DFT results

Q: What does DFT-r2SCAN give for ZrCoSn (P-62m)?
A: The volume is 17.6 Å3/atom.
As measured, ZrCoSn (P-62m) has a volume of 17.48 Å³/atom (diffraction).

Task: estimate the DFT-r2SCAN result for SrMg$_{11}$Pd (C2/m).
Answer: L* value 91, color coordinate a* 0.00, b* 0.00 and CIE 1976 a,b chroma 1

Task: estimate the DFT-r2SCAN result for HfFeCoB2 (I-4m2).
Answer: width of the hyperbolic frequency range 0.00 eV and mean imaginary part of the interband dielectric function from 800 to 2500 nm 38

Q: What does r2SCAN+D4 give for GaSCl (P3c1)?
A: The barrier height for layer gliding is 0.17 meV/Å^2.

Q: What does DFT-r2SCAN give for Pd$_2$CuZn$_3$ (P4/mmm)?
A: The stiffness matrix element C$_{11}$ is 183 GPa, the stiffness matrix element C$_{12}$ is 131 GPa, the stiffness matrix element C$_{13}$ is 141 GPa, the stiffness matrix element C$_{33}$ is 169 GPa, the stiffness matrix element C$_{44}$ is 90.5 GPa and the stiffness matrix element C$_{66}$ is 78.6 GPa.

Task: estimate the DFT-r2SCAN result for Zn4B2O7 (C2).
Answer: average electron effective mass 0.49 m_0

Task: estimate the r2SCAN+rVV10 result for CrSnSe$_4$ (C2/m).
Answer: calculated bandgap 0.00 eV

Task: estimate the DFT-r2SCAN result for Nb$_2$FeCo$_3$ (P6$_3$/mmc).
Answer: density of electronic states at ε$_F$ 1.11 per eV per atom

Q: What does DFT-r2SCAN give for Ti$_5$Ir$_6$Cu (Immm)?
A: The stiffness matrix element C$_{44}$ is 103 GPa, the stiffness matrix element C$_{55}$ is 146 GPa and the stiffness matrix element C$_{66}$ is 90.6 GPa.

Task: estimate the DFT-r2SCAN result for Sr-site Na in Ba$_3$Sr$_2$In$_4$ (P-3m1) (1 out of 8).
Answer: near-Fermi-level density of states (DOS, window half-width ≈ 0.4 eV) 0.725 states/eV per atom

Q: What does r2SCAN+rVV10 give for ReP$_2$H$_8$Br$_6$ (Fm-3m)?
A: The valence-band separation E$_{v1}$ − E$_{v2}$ within the VBM spin channel is 0.00 eV.

Task: estimate the r2SCAN+rVV10 result for KNaY$_2$Cl$_8$ (P2/m).
Answer: E above hull 53 meV/atom, cohesive energy 4.29 eV atom⁻¹ and mass density 2.53 g/cm^3

Q: What does HSE06, of the electrons alone, at long wavelengths give for trigonal kalsilite (KAlSiO$_4$)?
A: The refractive index anisotropy (Δn) is 0.004 and the refractive index (RI) is 1.516.
When KAlSiO4 (kaliophilite) is measured, the refractive index is 1.532 (at 589 nm). When KAlSiO4 (kalsilite, P63) is measured, the size of the birefringence is 0.005 (at 589 nm).

Q: What does DFT-r2SCAN give for Cu2Sc2Ge4O13 (P21/m)?
A: The highest phonon frequency ω$_{max}$ is 1013 cm⁻¹, the highest longitudinal-optic mode frequency at the Brillouin zone centre is 1013 cm⁻¹, the average phonon wavenumber is 396 cm⁻¹, the equivalent Debye temperature for the first phonon frequency moment is 761 K, the largest gap in the phonon spectrum is 118 cm⁻¹ and the vibrational zero-point energy is 73.7 meV/atom.

Q: What does r2SCAN+rVV10 give for Ba$_2$AuS$_3$ (Immm)?
A: The barium 5p occupation number per atom is 6.0, the normalized first moment of the occupied Ba 5p projected density of states about E$_F$ is -13.19 eV, the gold 5d occupation number per atom is 9.3, the normalized first moment of the occupied Au 5d projected density of states about E$_F$ is -4.88 eV, the sulfur 3p occupation number per atom is 5.2 and the normalized first moment of the occupied S 3p projected density of states about E$_F$ is -2.97 eV.

Q: What does PET-OMat-S (machine-learned potential) give for Nb$_3$Pd$_2$ (I4/mmm) ((001) plane strained biaxially by -1.5%)?
A: The lowest q = 0 optical phonon frequency ν$_{opt}$ (minus sign if imaginary) is 79.81 cm⁻¹.

Q: What does r2SCAN+U give for Sr$_4$CoSbO$_8$ (Cmmm)?
A: The EFG tensor eigenvalue V$_{zz}$ for Co is 10.9 ×10²¹ V/m², the asymmetry parameter η of the Co EFG tensor is 0.00, the Co quadrupolar coupling constant C$_Q$ (absolute value) is 110 MHz, the max. NQR freq. (Co) is 23.6 MHz, the EFG tensor eigenvalue V$_{zz}$ for Sb is 0.24 ×10²¹ V/m² and the asymmetry parameter η of the Sb EFG tensor is 0.83.

Task: estimate the MVS result for AuSn4Sb2 (C2/m).
Answer: near-Fermi-level density of states (DOS, window half-width ≈ 0.2 eV) 0.316 states/eV per atom

Task: estimate the r2SCAN+rVV10 result for K$_3$PaU$_2$As$_6$ (C2/m).
Answer: m*$_h$,a 1.6 m_0, m$_h$* (∥ b) 1.7 m_0 and effective mass of holes along c* 22 m_0

Task: estimate the r2SCAN shifted to the HSE06 gap result for EuRuO$_4$ (Pbcn).
Answer: refractive index n$_a$ at 589 nm 3.16, index of refraction along b at a wavelength of 589 nm 2.74 and refractive index at 589 nm for light polarized along c 2.95

Q: What does DFT-r2SCAN give for Ho3GaO6 (Cmc21) (remark: without LO-TO splitting)?
A: The highest Γ-point phonon frequency is 681 cm⁻¹.

Q: What does r2SCAN+rVV10 give for a random alloy of Ge0.756Zn0.244Te (R3m) (remark: The semilocal gap was 0.06 eV narrower at other k-points than at the end members' valleys, so the gap is too wide by about that)?
A: The alloy mixing energy E$_{mix}$ is 5.9 meV/atom, the Ω (regular solution model) is 0.064 eV per shared site, the mass density is 5.99 g/cm^3 and the departure of the cell volume from Vegard's law (positive if larger) is -1.7 %.

Q: What does DFT-r2SCAN give for the (010) surface of Sr2GdO4 (Pbam) (ending in O over Sr)?
A: The E$_{vac}$ − E$_F$ is 4.27 eV.

Task: estimate the HSE12 result for Tl$_2$WO$_4$ (I-42m).
Answer: volume 27.8 Å3/atom

Q: What does r2SCAN with HSE06 band edges give for a HfOs/GaN(10-10) Schottky junction (remark: this method failed its lab check)?
A: The electron injection barrier is 0.60 eV and the hole injection barrier is 2.56 eV.

Q: What does r2SCAN+rVV10 give for the (010) surface of C10H12Br10S8 (P-1) (ending in 2 H over S, from the bulk band edges)?
A: The surface ionisation energy is 5.68 eV.

Q: What does r2SCAN+rVV10 give for FeS (Cmme) (600 K)?
A: The cubic anharmonic force as a percentage of the harmonic force at classical thermal displacements is 28, the four-phonon share of heat-carrying phonon scattering in per cent is 31 and the 100 × κ$_C$/(κ$_P$ + κ$_C$) is 1.

Task: estimate the r2SCAN+rVV10 result for hexagonal Sc$_5$Ge$_3$(10-10)/rhombohedral LaCuO$_2$(01-12) (remark: this method failed a lab check: work of separation).
Answer: separation work 2.23 J m-2

Task: estimate the DFT-r2SCAN result for Ca$_5$Ti$_2$N$_6$ (C2/c).
Answer: E above hull 71 meV/atom, cohesive energy 5.10 eV atom⁻¹ and mass density 3.04 g/cm^3

Task: estimate the HISS result for Ti$_2$NiAl$_3$ (R-3m) (with the lattice vectors of Ti$_2$PdAl$_3$) (remark: doubtful: a missing or small moment may come from starting with too little spin, or none; without LO-TO splitting).
Answer: highest Γ-point phonon frequency 504 cm⁻¹

Task: estimate the DFT-r2SCAN result for Na2CaHgF8 (P2/m).
Answer: net magnetization 0.00 μB/atom

Q: What does DFT-HSE06 give for Zn$_2$Hf$_2$SO$_5$ (P1)?
A: The average electron effective mass is 0.37 m_0.